{"compound": "Cr3O8", "space_group": "C2/m", "method": "HSE06 hybrid DFT", "largest magnitude of the magnetisation integrated over one Cr-centred atomic sphere [μ_B]": 1.65}
{"compound": "B2NiO6Pd", "space_group": "R-3", "method": "HSE06 hybrid DFT", "largest magnitude of the magnetisation integrated over one Ni-centred atomic sphere [μ_B]": 1.73}
{"compound": "AgMgO8S2", "space_group": "C2/m", "method": "HSE06 hybrid DFT", "largest magnitude of the magnetisation integrated over one Ag-centred atomic sphere [μ_B]": 0.55}
{"compound": "Br8MnPb2Sr", "space_group": "P2/m", "method": "HSE06 hybrid DFT", "largest magnitude of the magnetisation integrated over one Mn-centred atomic sphere [μ_B]": 4.57}
{"compound": "La2NiCoO6", "space_group": "P21/c", "method": "HSE06 hybrid DFT", "largest magnitude of the magnetisation integrated over one Ni-centred atomic sphere [μ_B]": 1.59, "largest magnitude of the magnetisation integrated over one Co-centred atomic sphere [μ_B]": 1.34}
{"compound": "CoO2", "space_group": "C2/m", "method": "HSE06 hybrid DFT", "largest magnitude of the magnetisation integrated over one Co-centred atomic sphere [μ_B]": 1.03}
{"compound": "Ca2INiO6", "space_group": "P21/c", "method": "HSE06 hybrid DFT", "largest magnitude of the magnetisation integrated over one Ni-centred atomic sphere [μ_B]": 1.63}
{"compound": "NbO6RuSr2", "space_group": "I4/m", "method": "HSE06 hybrid DFT", "largest magnitude of the magnetisation integrated over one Ru-centred atomic sphere [μ_B]": 0.63}
{"compound": "Cl7Cu2K2", "space_group": "P-1", "method": "HSE06 hybrid DFT", "largest magnitude of the magnetisation integrated over one Cu-centred atomic sphere [μ_B]": 0.43}
{"compound": "Cr2Li5O10V3", "space_group": "P-1", "method": "HSE06 hybrid DFT", "largest magnitude of the magnetisation integrated over one Cr-centred atomic sphere [μ_B]": 2.38, "largest magnitude of the magnetisation integrated over one V-centred atomic sphere [μ_B]": 1.51}
{"compound": "MnAl2Si", "space_group": "P63/mmc", "method": "HSE06 hybrid DFT", "largest magnitude of the magnetisation integrated over one Mn-centred atomic sphere [μ_B]": 1.91}
{"compound": "LiO4Ti2", "space_group": "C2/m", "method": "HSE06 hybrid DFT", "largest magnitude of the magnetisation integrated over one Ti-centred atomic sphere [μ_B]": 0.50}
{"compound": "A-site-ordered perovskite Cu3LaO12Ru4", "method": "HSE06 hybrid DFT", "largest magnitude of the magnetisation integrated over one Ru-centred atomic sphere [μ_B]": 1.08, "largest magnitude of the magnetisation integrated over one Cu-centred atomic sphere [μ_B]": 0.68}
{"compound": "CaO4Ru", "space_group": "P-1", "method": "HSE06 hybrid DFT", "largest magnitude of the magnetisation integrated over one Ru-centred atomic sphere [μ_B]": 0.84, "largest magnitude of the magnetisation integrated over one O-centred atomic sphere [μ_B]": 0.28}
{"compound": "CrF7Li4", "space_group": "F-43m", "method": "HSE06 hybrid DFT", "largest magnitude of the magnetisation integrated over one Cr-centred atomic sphere [μ_B]": 2.46}
{"compound": "BiCe6S12", "space_group": "R-3", "method": "HSE06 hybrid DFT", "largest magnitude of the magnetisation integrated over one Ce-centred atomic sphere [μ_B]": 0.84, "largest magnitude of the magnetisation integrated over one S-centred atomic sphere [μ_B]": 0.12}
{"compound": "Mn2O14RaSi4Sr2", "space_group": "C2", "method": "HSE06 hybrid DFT", "largest magnitude of the magnetisation integrated over one Mn-centred atomic sphere [μ_B]": 3.32}
{"compound": "CrGe2LiO6", "space_group": "P21/c", "method": "HSE06 hybrid DFT", "largest magnitude of the magnetisation integrated over one Cr-centred atomic sphere [μ_B]": 2.42, "observed": "ordered moment = 2.33 μB (for Cr)"}
{"compound": "Co5O8Rh", "space_group": "R-3m", "method": "HSE06 hybrid DFT", "largest magnitude of the magnetisation integrated over one Co-centred atomic sphere [μ_B]": 2.49}
{"compound": "Cs2PuV3F12", "space_group": "C2/m", "method": "HSE06 hybrid DFT", "largest magnitude of the magnetisation integrated over one Pu-centred atomic sphere [μ_B]": 4.40, "largest magnitude of the magnetisation integrated over one V-centred atomic sphere [μ_B]": 2.26}
{"compound": "CaCuF6", "space_group": "P-1", "method": "HSE06 hybrid DFT", "largest magnitude of the magnetisation integrated over one Cu-centred atomic sphere [μ_B]": 0.57, "largest magnitude of the magnetisation integrated over one F-centred atomic sphere [μ_B]": 0.18}
{"compound": "CrCsF6K2", "space_group": "P21/c", "method": "HSE06 hybrid DFT", "largest magnitude of the magnetisation integrated over one Cr-centred atomic sphere [μ_B]": 2.44}
{"compound": "B13N2", "space_group": "R-3m", "method": "HSE06 hybrid DFT", "largest magnitude of the magnetisation integrated over one B-centred atomic sphere [μ_B]": 0.18}
{"compound": "Br8MnPb2Sn", "space_group": "P2/m", "method": "HSE06 hybrid DFT", "largest magnitude of the magnetisation integrated over one Mn-centred atomic sphere [μ_B]": 4.57}
{"compound": "CrO2", "space_group": "C2/m", "method": "HSE06 hybrid DFT", "largest magnitude of the magnetisation integrated over one Cr-centred atomic sphere [μ_B]": 1.86, "largest magnitude of the magnetisation integrated over one O-centred atomic sphere [μ_B]": 0.11}
{"compound": "LaFeIrO6", "space_group": "P312", "method": "HSE06 hybrid DFT", "largest magnitude of the magnetisation integrated over one Fe-centred atomic sphere [μ_B]": 4.00, "largest magnitude of the magnetisation integrated over one Ir-centred atomic sphere [μ_B]": 1.23}
{"compound": "Au2CuF12", "space_group": "C2/c", "method": "HSE06 hybrid DFT", "largest magnitude of the magnetisation integrated over one Cu-centred atomic sphere [μ_B]": 0.84}
{"compound": "Cl4CuMn", "space_group": "P2/m", "method": "HSE06 hybrid DFT", "largest magnitude of the magnetisation integrated over one Mn-centred atomic sphere [μ_B]": 4.44, "largest magnitude of the magnetisation integrated over one Cu-centred atomic sphere [μ_B]": 0.68, "largest magnitude of the magnetisation integrated over one Cl-centred atomic sphere [μ_B]": 0.11}
{"compound": "CdCsF6Mo", "space_group": "Imma", "method": "HSE06 hybrid DFT", "largest magnitude of the magnetisation integrated over one Mo-centred atomic sphere [μ_B]": 1.73}
{"compound": "Br5CaFeK", "space_group": "C2/c", "method": "HSE06 hybrid DFT", "largest magnitude of the magnetisation integrated over one Fe-centred atomic sphere [μ_B]": 3.56}
{"compound": "ErMn2O5", "space_group": "Pbam", "method": "HSE06 hybrid DFT", "remark": "4f moments left out", "largest magnitude of the magnetisation integrated over one Mn-centred atomic sphere [μ_B]": 3.27, "observed": "ErMn2O5 (phase not stated): ordered moment = 3.6 μB (for Mn, 1.5 K, Mn3+ site, helical order, neutron diffraction)"}
{"compound": "AlMo4Te4Se4", "space_group": "F-43m", "method": "HSE06 hybrid DFT", "largest magnitude of the magnetisation integrated over one Mo-centred atomic sphere [μ_B]": 0.25}